Researchers measured TmNi4Au (MgSnCu4 type, F-43m, Z = 4, X-ray powder diffraction) and found that its cell volume V is 338.2 Å³.
Researchers measured C32H28N4NiO8 (P-1, 73 atoms per cell, 296 K, diffraction) and found that its cell volume V is 748.8 Å³.
When Ni2B (CuAl2 type (C16), I4/mcm, Z = 4) is measured, the cell volume V is 105.2 Å³.
Researchers measured DyNiAl (P-62m, Z = 3, 300 K, X-ray diffraction) and found that its cell volume V is 163.2 Å³.